{"compound": "Sn4GeSi3", "space_group": "Pmm2", "method": "DFT-PBEsol", "formation enthalpy [eV per atom]": 0.12}
{"compound": "orthorhombic CGeHf3", "space_group": "Cmcm, orthorhombic", "method": "DFT-PBEsol", "formation enthalpy [eV per atom]": -0.85}
{"compound": "Ca2Au2In3Ga", "space_group": "Cm", "method": "DFT (r2SCAN)", "formation enthalpy [eV per atom]": -0.63}
{"compound": "HfZrAg2", "space_group": "P4mm", "method": "SevenNet-0 (machine-learned potential)", "formation enthalpy [eV per atom]": -0.12}
{"compound": "orthorhombic F3FeTl", "space_group": "Cmmm, orthorhombic", "method": "r²SCAN+U", "formation enthalpy [eV per atom]": -2.31}
{"compound": "monoclinic CdClSbSe2", "space_group": "C2/m, monoclinic", "method": "r²SCAN+rVV10", "formation enthalpy [eV per atom]": -0.71}
{"compound": "monoclinic Mg3PbSSe2Te", "space_group": "Cm, monoclinic", "method": "MS2", "remark": "doubtful: it includes the strain energy of another functional's geometry", "formation enthalpy [eV per atom]": -1.01}
{"compound": "HgBeTe2", "space_group": "Cm", "method": "r²SCAN+rVV10", "formation enthalpy [eV per atom]": -0.28}
{"compound": "SbTeI", "space_group": "C2/m", "method": "r²SCAN+D3", "formation enthalpy [eV per atom]": -0.26, "measured": "formation enthalpy = -55.9 kJ/mol (at 298 K, by electromotive force measurements)"}
{"compound": "rhombohedral Al2Ga2N3P", "space_group": "R3m, rhombohedral", "method": "DFT (r2SCAN)", "formation enthalpy [eV per atom]": -0.79}
{"compound": "monoclinic MoO7TeZn2", "space_group": "P2_1, monoclinic", "method": "r²SCAN+D3", "remark": "D3 may have made this false", "formation enthalpy [eV per atom]": -1.70}
{"compound": "tetragonal Cl2Cs2ORb2", "space_group": "I4/mmm, tetragonal", "method": "r²SCAN+rVV10", "formation enthalpy [eV per atom]": -1.80}
{"compound": "trigonal F6MgMoNa", "space_group": "P-31c, trigonal", "method": "r²SCAN+U", "formation enthalpy [eV per atom]": -3.19}
{"compound": "cubic Ag3FO4Se", "space_group": "P-43m, cubic", "method": "DFT (r2SCAN)", "formation enthalpy [eV per atom]": -0.66}
{"compound": "tetragonal Cl2Hg4Pt", "space_group": "I4/mmm, tetragonal", "method": "r²SCAN+rVV10", "formation enthalpy [eV per atom]": -0.37}
{"compound": "rhombohedral barium chromate(V) (Ba3Cr2O8)", "space_group": "R-3m, rhombohedral", "method": "PBE+D3", "formation enthalpy [eV per atom]": -2.58}
{"compound": "monoclinic As2P3STh6", "space_group": "C2/m, monoclinic", "method": "r²SCAN+rVV10", "formation enthalpy [eV per atom]": -1.76}
{"compound": "tetragonal Cu2Se4ZnZr", "space_group": "I-4, tetragonal", "method": "DFT (r2SCAN)", "formation enthalpy [eV per atom]": -0.77}
{"compound": "Nb4B2SnAs", "space_group": "P-6m2", "method": "MACE-MPA-0 (machine-learned potential)", "formation enthalpy [eV per atom]": -0.55}
{"compound": "Ni4MnCu3", "space_group": "Fmm2", "method": "DFT (LDA)", "remark": "doubtful: it includes the strain energy of another functional's geometry", "formation enthalpy [eV per atom]": 0.08}
{"compound": "orthorhombic Ir3PdTi4", "space_group": "Pmma, orthorhombic", "method": "DFT (r2SCAN)", "formation enthalpy [eV per atom]": -0.83}
{"compound": "orthorhombic SeTeZn2", "space_group": "Pmmn, orthorhombic", "method": "DFT (r2SCAN)", "formation enthalpy [eV per atom]": -0.36}
{"compound": "tetragonal Ga2MnNiRh4", "space_group": "P4/mmm, tetragonal", "method": "DFT (r2SCAN)", "formation enthalpy [eV per atom]": -0.56}
{"compound": "rhombohedral tungsten diboride (WB2)", "space_group": "R-3m, rhombohedral", "method": "DFT (r2SCAN)", "formation enthalpy [eV per atom]": -0.34}